DFT results

ThS [P63/mmc, No. 194] / PBEsol / volume: 23 Å³ per atom [observed: ThS (Fm-3m): volume = 22.93 Å³/atom (diffraction)]
fluorite CdF2, under 2.5 GPa pressure / PBEsol / volume: 13 Å³ per atom [observed: CdF2 (Fm-3m) at ambient pressure: volume = 13.03 Å³/atom (diffraction)]
HfOSe [P213] / r2SCAN+rVV10 / volume: 16 Å³ per atom
rhombohedral Bi [R-3m] / PBE / volume: 37 Å³ per atom [observed: volume = 35.38 Å³/atom (diffraction)]
Nb3GaB5 [P-62m, No. 189] / r²SCAN / volume: 10 Å³ per atom
CePtSi [Pnma, No. 62] / r²SCAN / volume: 20 Å³ per atom
TiMo3 [Cmmm, No. 65] / EAM (force field) / volume: 16 Å³ per atom
LiCuMnS2 [P21/m] / r²SCAN / volume: 17 Å³ per atom
TiNF [P4/nmm] / HSE06 / volume: 12 Å³ per atom
hcp Pt / MACE-MPA-0 (machine-learned potential) / volume: 16 Å³ per atom [observed: Pt (Fm-3m): volume = 15.09 Å³/atom (diffraction)]
NaSbF6 [Fm-3m, No. 225], under 6 GPa pressure / PBEsol / volume: 16 Å³ per atom [observed: NaSbF6 (Fm-3m) at ambient pressure: volume = 17.13 Å³/atom (diffraction)]
WMoCSi [Pmm2, No. 25] / LDA / volume: 12 Å³ per atom
KSn2 [Imma, No. 74] / r²SCAN / volume: 33 Å³ per atom
chalcopyrite LiInTe2 [I-42d, No. 122] / PBEsol / volume: 32 Å³ per atom
CrB-type TaB / PET-OMAD-S (machine-learned potential) / volume: 11 Å³ per atom [observed: volume = 11.21 Å³/atom (diffraction)]
BaCdSbF [P4/nmm] / r2SCAN+rVV10 / volume: 26 Å³ per atom [observed: volume = 25.53 Å³/atom (200 K, diffraction)]
NiAs-type NbS [P63/mmc] / r²SCAN / volume: 16 Å³ per atom [observed: volume = 15.42 Å³/atom (diffraction)]
Fe3Co2Si3 [P63/mcm] / PBE / volume: 11 Å³ per atom
CsLuCdTe3 [Cmcm, No. 63] / r2SCAN+rVV10 / volume: 36 Å³ per atom [observed: volume = 36.40 Å³/atom (293 K, diffraction)]
CsRbCu2Se2 [P21/m, No. 11] / r2SCAN+rVV10 / volume: 34 Å³ per atom
LiAg2Ge [Fm-3m, No. 225] / r²SCAN / volume: 16 Å³ per atom [observed: volume = 15.82 Å³/atom (diffraction)]
MgZnSe2 [P3m1, No. 156], (0001)-plane biaxial strain: -1% / PBEsol+D3 / volume: 24 Å³ per atom
Nb3WAl2C2 [P3m1] / PBEsol / volume: 14 Å³ per atom
SrNi2P2 [I4/mmm] / r²SCAN / volume: 17 Å³ per atom
LaZn2 [P6/mmm] / MACE-MPA-0 (machine-learned potential) / volume: 23 Å³ per atom [observed: LaZn2 (Imma): volume = 23.00 Å³/atom (diffraction)]
B11 TiAu [P4/nmm, No. 129] / PET-OMat-S (machine-learned potential) / volume: 17 Å³ per atom [observed: TiAu (Pm-3m): volume = 17.23 Å³/atom (diffraction)]
Ba2BiCuSe4 [I-42d, No. 122] / r2SCAN+rVV10 / volume: 28 Å³ per atom
LiCaCrF6 [P-31c] / r²SCAN / volume: 12 Å³ per atom
D019 Ni3Sn / r²SCAN / volume: 13 Å³ per atom [observed: volume = 12.89 Å³/atom (diffraction)]
K2Se2 [P-62m, No. 189] / r²SCAN / volume: 35 Å³ per atom
CoAl5 [P2/m, No. 10] / PBEsol / volume: 14 Å³ per atom
half-Heusler ErNiSb [F-43m, No. 216] / PBE / volume: 21 Å³ per atom [observed: volume = 20.55 Å³/atom (diffraction)]